## CrVMoO7 [No. 2], v_O^0, site 2i at 0.21 0.05 0.6, O-rich
r2SCAN+U results
defect formation enthalpy ΔHf: 3.84 eV

## CdxZn1−xO (x = 0.25)/CdxZn1−xO (x = 0.125) grown on Cd0.25Zn0.75O(10−10)
HSE06 + spin-orbit coupling results
remark: this method failed a lab check: barrier for holes
valence band lineup (first layer measured from the second layer): -0.019 eV

## monoclinic Ag2SiS3(001)/tetragonal BaTiO3(100) stack
r2SCAN+rVV10 results
work of separation: 0.671 J/m2
shortest interatomic distance across the interface: 2.42 angstrom
interface dipole: 0.608 eV

## CaSi(BO3)2 [R-3], Be on B's site
r2SCAN with HSE06 band edges results
remark: further charges may be stable
ZPL (e⁻ capture at q = 0): 5.63 eV
structural relaxation energy after a defect of charge 0 captures an electron: 1.43 eV
average vibrational quantum for electron capture by a centre of charge 0: 90 meV
lower bound on the HR factor for electron capture at charge 0: 15.9
classical electron capture barrier ΔEb (initial charge 0): 3.09 eV
photoluminescence peak energy for radiative recombination of a conduction-band electron with the defect in charge state 0: 4.20 eV

## ZrTi4Se8 [No. 166]
r2SCAN results
dNN(Ti–Se): 2.56 angstrom
dNN(Zr–Se): 2.66 angstrom

## KHCl2 [No. 11]
rev-vdW-DF2 results
bulk modulus B: 10 GPa

## Zn(VxAl1−x)2O4 (x = 0.625) [No. 88], statistically disordered mixed crystal
r2SCAN+U results
average magnitude of the local V spin moment (atomic spheres): 1.50 μB

## DyTiSi [No. 129]
r2SCAN results
elastic stiffness C11: 150 GPa
elastic stiffness C12: 86.9 GPa
elastic stiffness C13: 49.2 GPa
elastic stiffness C33: 183 GPa
elastic stiffness C44: 62.3 GPa
elastic stiffness C66: 97.0 GPa

## Lu3Mg2GaGe2O12 [P1]
a hybrid's calculation of manganese's light (HSE06 ΔSCF on r2SCAN+U's structure, scaled to measurement) results
Mn²⁺ photoluminescence (PL) energy: 2.05 eV

## Au3AlSn [No. 12]
r2SCAN results
real part of the dielectric function at 633 nm: -18
imaginary part of the relative permittivity at 633 nm: 18

## La3CuSiS7 [No. 173], Zr_La
r2SCAN with HSE06 band edges results
remark: further charges may be stable
number of unpaired electrons in the +1 charge state: 0.00
number of unpaired electrons in the 0 charge state: 1

## AgBSeS [No. 9]
PBEsol results
static dielectric constant ε0: 10.7

## TiSi2(001) (Cmcm)/hexagonal Ru(10-10) stack
r2SCAN+rVV10 results
work of separation: 5.06 J/m2
shortest interatomic distance across the interface: 2.32 angstrom
work function of the film minus that of the substrate: -0.393 eV

## Pd5ZnSe [No. 123], V_Zn^0, Zn-rich
r2SCAN results
defect formation energy without geometry optimisation: 2.78 eV

## C4H7I2NS2 [No. 9]
HSE06+D3(BJ) results
V/N: 14.6 Å³ per atom
observed: volume = 15.58 Å³/atom (293 K, diffraction)

## GaTaO4 [Cmmm]
PBEsol results
remark: doubtful: two programs disagree under PBEsol
static dielectric constant ε0: 43.5

## MgCdO2 [No. 59]
PET-MAD-S 1.6 (machine-learned potential) results
V/N: 11.2 Å³ per atom

## Hf3Zr3N2 [No. 155], at 6 GPa
r2SCAN results
cell parameter a: 5.537 angstrom
lattice parameter c: 15.45 angstrom
crystal density: 10.16 g/cm³
average distance from each atom to its closest neighbor: 2.219 angstrom
min. Hf–1NN distance: 2.199 angstrom
longest center-to-vertex distance in the Hf coordination polyhedron: 2.199 angstrom

## AgCd2GaSe4 [I-42m]
r2SCAN+rVV10 results
dNN(Ga–Se): 2.41 angstrom
dNN(Cd–Se): 2.64 angstrom
dNN(Ag–Se): 2.65 angstrom

## RbMgSb [No. 129]
DD-r2SCANH results
calculated minimum direct energy gap: 2.100 eV

## In2CrPuO8 [No. 65]
r2SCAN results
magnetic moment: 0.33 μB/atom

## Sr3Al3N5 [No. 2]
r2SCAN results
mean vibrational wavenumber of the Sr sublattice: 139 cm⁻¹
mean vibrational wavenumber of the Al sublattice: 425 cm⁻¹
mean vibrational wavenumber of the N sublattice: 489 cm⁻¹

## Mg3In4Se9 [C2], As on Se's site
the study of a defect (r2SCAN+rVV10, against HSE06's band edges) results
E_f(defect) at EF = (EV + EC)/2 for the most favorable chemical potentials: 1.24 eV

## NaMg3(HPO4)2(PO4) [No. 15]
r2SCAN shifted to the HSE06 gap results
direct absorption edge (α = 1 μm⁻¹): 7.99 eV
calculated absorption onset energy minus bandgap: 0.56 eV
direct absorption edge (α = 10 μm⁻¹): 9.14 eV
linear absorption coefficient (direct transitions, 589 nm): 0.00 per μm
η_max of an ideal 0.5 μm thick solar cell (direct transitions only): 0.0 %

## largely disordered Tl3Ni–amorphous ZrO2 interface
r2SCAN results
remark: a learned potential made the glass
work function Φ of the detached electrode: 3.554 eV
work of separation W_sep without relaxation: 0.398 J/m2

## Y5RhAu9 [No. 8]
r2SCAN results
V/N: 20.6 Å³ per atom

## YFeGe2O7 [No. 12]
r2SCAN+U shifted to the HSE06 gap results
long-wavelength refractive index: 1.88
optical dielectric constant: 3.53
refractive index at 589 nm: 1.92
birefringence in the long-wavelength limit: 0.050
birefringence at a wavelength of 589 nm: 0.056
Abbe value: 31

## FrRa2Zn2F9 [No. 160]
r2SCAN results
average partial charge on francium by Bader partitioning: 0.94 e
average partial charge on radium by Bader partitioning: 1.77 e
average partial charge on zinc by Bader partitioning: 1.49 e
average partial charge on fluorine by Bader partitioning: -0.83 e

## La8Ru2Rh3 [No. 12]
r2SCAN results
dNN(La–Ru): 2.67 angstrom
dNN(La–Rh): 2.78 angstrom

## In2AlSb3 [No. 8]
LDA results
E_f: -0.13 eV atom⁻¹

## LiSi2As3 [No. 9]
r2SCAN results
electron density-of-states effective mass: 0.79 m_e
Nc at 300 K: 1.8e+19 per cm³
energy separation to the next conduction band: 0.63 eV
effective mass of holes: 0.40 m_e
hole density-of-states effective mass: 0.69 m_e
hole effective density of states (Nv) at 300 K: 1.4e+19 per cm³

## La2SnS [No. 166]
r2SCAN+rVV10 results
E_f: -1.61 eV atom⁻¹